Calculated properties

Cr$_2$MoGe (P4$_2$/mmc) by DFT-r2SCAN → germanium 4p occupation number per atom 3.0, occupied Ge 4p band centre relative to E$_F$ -4.23 eV
C$_{10}$H$_5$ClF$_2$N$_2$OS (P$\bar{1}$) by r2SCAN+rVV10 shifted to the HSE06 gap → principal refractive index at 589 nm (14° from b) 1.57, refractive index for 589 nm light polarised at an angle of 36° to the a-axis 1.93, 589 nm refractive index for polarization 53° off the c-axis 2.18
Os(0001)/Hf-ended SrHfO$_3$(101) stack by r2SCAN+rVV10 (remark: this method failed a lab check: a work of adhesion's change between two substrates) → work of separation W$_{sep}$ 1.56 J m⁻², adhesion energy W$_{ad}$ (capped at twice the metal's surface energy) 1.56 J m⁻², contact angle (CA) 125 degrees
SrO$_3$ (Aea2) by rev-vdW-DF2 → net magnetic moment μ 0.00 Bohr magnetons per atom
Sn$_4$CoV (P4/nbm) by DFT-r2SCAN → V/N 19.9 Å³ per atom
Zr$_2$ON$_2$ (P1) by DFT-r2SCAN → effective mass m$_n$* for electrons 4° away from [101] 0.63 m0, effective mass of electrons (21° from the normal to the a–c plane) 0.79 m0, effective mass m$_n$* for electrons 16° away from [11$\bar{1}$] 0.82 m0
Fe$_2$TeS$_3$ (Pm) by DFT-r2SCAN → C46 10.3 GPa
WO3 (P21/c), F on O's site, site 4e at 0.04 0.54 0.28, in the growth that favours it most by r2SCAN with HSE06 band edges (remark: further charges may be stable) → defect formation energy of the +1 charge state for E$_F$ at the valence band edge -2.93 eV
Zn(0001)/HfSe$_2$ monolayer by r2SCAN+rVV10 → work per unit area to rigidly separate the interface 0.527 J m⁻², interfacial spacing 3.032 Å, work function Φ of the contact 4.228 eV, vacuum level change (sheet-covered minus bare surface) 0.657 eV
HfSeI(101) surface (P4$_2$/mmc) by r2SCAN+rVV10 → surface energy σ 0.51 J m⁻²
Co (Fm$\bar{3}$m) by DFT-r2SCAN → resistivity–mean free path product 5.8 10⁻¹⁶ Ω m², resistivity × electron MFP, best axis 5.8 10⁻¹⁶ Ω m², ρλ figure of merit along the least favorable axis 5.8 10⁻¹⁶ Ω m², spin polarization P of the electric current (P < 0 for minority spin) 36 % [experiment: Co (P63/mmc): product of resistivity and mean free path 12.2 10⁻¹⁶ Ω m² (film, by Fuchs' model, Fuchs-Sondheimer fit of resistivity against thickness)]
Zn$_8$La$_3$ (Immm) by DFT-r2SCAN → resistivity–mean free path product along the worst axis 25.6 ×10⁻¹⁶ Ω m², charge-current spin polarization P$_j$ 2 %
MoMnBa$_2$O$_6$ (R$\bar{3}$m) by r2SCAN+U → V/N 14.3 Å³ per atom [experiment: MoMnBa2O6 (Fm-3m): volume 13.69 Å³/atom (diffraction)]
ZnMgS$_2$ (Cm) by DFT-r2SCAN (remark: signs depend on the cell's orientation) → piezoelectric charge constant (d$_{11}$) 3.2 pC/N, piezoelectric charge constant (d$_{12}$) -0.9 pC/N, piezoelectric charge constant (d$_{13}$) -2.3 pC/N, piezoelectric charge constant (d$_{15}$) 2.2 pC/N, piezoelectric charge constant (d$_{24}$) -6.7 pC/N, piezoelectric charge constant (d$_{26}$) -2.1 pC/N
zircon-type ScAsO4 (I41/amd), Mo on As's site by r2SCAN with HSE06 band edges → (+1/0) level relative to the valence band maximum 4.26 eV, (+1/0) level's depth below the conduction band minimum 1.75 eV, (-2/-3) level relative to the valence band maximum 5.41 eV, (-2/-3) level's depth below the conduction band minimum 0.59 eV
Cs$_2$PO$_4$ (P2$_1$/m) by r2SCAN+rVV10 → J$_s$ 0.076 T
NiSO$_4$ (Cmcm) by r2SCAN+U → electron band mass 5.60 m0
As$_{25}$Ge$_{14}$Se$_{48.2}$Te$_{12.8}$ glass by r2SCAN+D3 (remark: a learned potential made the glass) → formation energy per atom (ΔE$_f$) -0.0628 eV/atom
InMg$_2$Ca$_3$ (Cmmm) by DFT-r2SCAN → resistivity–mean free path product along the worst axis 16.3 ×10⁻¹⁶ Ω m²
PtIrGe$_6$S$_2$ (P$\bar{1}$) by DFT-r2SCAN → ΔE$_f$ -0.27 eV/atom
RhHf$_6$Se$_2$ (P$\bar{6}$2m) by DFT-r2SCAN → mean Bader effective charge Q$_B$ of Hf 0.92 e, mean Bader effective charge Q$_B$ of Rh -2.26 e, mean Bader effective charge Q$_B$ of Se -1.63 e
BiAg$_2$Cs (Pmmn), in the unit cell of CsNa$_2$Bi by PET-MAD-S 1.6 (machine-learned potential) → maximum zone-centre vibrational frequency of the computational cell 130.6 cm-1
C$_{10}$H$_3$Br$_2$Cl$_2$IN$_2$ (P1) by DFT-HSE06 → calculated min. direct gap 4.10 eV, calculated E$_g$ (with SOC) 3.99 eV, calculated direct band gap with SOC 4.05 eV
Mn$_4$Mg$_4$Si$_3$Ge (I4mm), uniaxially strained by +1.5% along [110] by PBEsol+DMFT (remark: not the ground state; doubtful: the result may owe much to the strain of another method's geometry) → highest long-lived on-site d-electron moment in the paramagnetic (PM) phase 2.495 Bohr magnetons, largest instantaneous d-shell moment m$_{inst}$ 2.944 Bohr magnetons